| Formula | Symmetry | System | observed | Functional | Remark | Result |
|---|---|---|---|---|---|---|
| Na5Sr2N | R-3m | - | - | DFT (r2SCAN) | - | magnetic moment per atom 0.00 Bohr magnetons per atom |
| GeSeS3 | C2 | - | - | r²SCAN+rVV10 | - | computed E_g^dir 1.82 eV |
| NaYRuH6 | F-43m | Ru_i | - | hybrid DFT (HSE06) | further charges may be stable | (+/2+) defect level above the top of the valence band 2.58 eV; (+/2+) defect level below the bottom of the conduction band 1.36 eV; (0/+) defect level above the top of the valence band 2.99 eV; (0/+) defect level below the bottom of the conduction band 0.96 eV |
| CaBr2·4H2O | P-1 | - | - | r²SCAN+rVV10 | - | effective electron mass at 20° to the b* axis 0.37 mₑ; electron m* at 22° relative to [1−10] 0.39 mₑ; electron effective mass at 13° from the normal to the ab plane 0.41 mₑ |
| Sc3Pd2Ag3 | P-62m | - | - | DFT (r2SCAN) | - | unscreened intraband plasma energy 3.72 eV; minimum principal-axis bare plasma energy ħω_p,min 3.50 eV; lowest volume plasmon energy E_p 10.53 eV; quasi-static Q_LSPR (−ε_1/ε_2) at 633 nm 0.39; fraction of incident sunlight absorbed by an opaque specimen 40 %; visible light transmittance of a 10 nm film 36 % |
| Tl3YNp2Se6 | C2/m | - | - | r²SCAN+rVV10 | - | E above hull 2 meV atom⁻¹; cohesive energy (E_coh) 4.57 eV/atom; mass density 7.72 g/cc; ΔE_f with SOC -1.374 eV/atom |
| NiAs-type TiS | - | - | formation enthalpy = -65 kcal/mol (298 K) | DFT (r2SCAN) | - | formation energy from the elements -1.59 eV/atom |
| Mn2CdGa | P4/mmm | - | - | DFT (r2SCAN) | - | DOS within ~0.2 eV of E_F 0.561 states/eV per atom; Fermi-surface average of v_F 4.772 10⁵ m/s; spin polarisation of the electronic states near the Fermi level -46.12 %; maximum spin magnetic moment on a single atom 3.793 μ_B |
| Sc2HfCo3 | P4/mmm | - | - | DFT (r2SCAN) | - | cell volume per atom 15.6 A^3/atom |
| Ti2MoRh9 | P4/mmm | - | - | DFT (r2SCAN) | - | ε_2^inter(3 eV) 29; ε_2^inter(5 eV) 6.4 |
| ScVTa2O8 | P2 | +1.5% biaxial strain in the (001) plane | - | hybrid DFT (HSE06) | - | magnetic moment per atom 0.17 Bohr magnetons per atom |
| KSn2P2 | R-3m | - | - | r²SCAN+rVV10 | - | ρ × λ (worst axis) 122 ×10⁻¹⁶ Ω m² |
| Zn3Ru | P63/mmc | - | Zn3Ru (I4/mmm): volume = 13.80 Å³/atom (293 K, diffraction) | HSE03 | - | cell volume per atom 13.7 A^3/atom |
| rhombohedral B4C | R-3m | (0001) surface, ending in 3 B over C, from the bulk band edges | - | hybrid DFT (HSE06) | - | surface electron affinity 3.36 eV |
| BaLaAgSe2S | Cmcm | Y_Ba, at the defect's most favorable μ limit | - | r²SCAN+rVV10 with HSE06 band edges | further charges may be stable | formation energy (charge +1, Fermi level at VBM) 0.42 eV |
| Y3Co4Si4 | I-43m | - | - | DFT (r2SCAN) | - | number of 4d electrons per yttrium atom in filled states 2.2; occupied Y 4d band centre relative to E_F -2.98 eV; number of 3d electrons per cobalt atom in filled states 7.9; occupied Co 3d band centre relative to E_F -2.29 eV; number of 3p electrons per silicon atom in filled states 3.0; occupied Si 3p band centre relative to E_F -3.50 eV |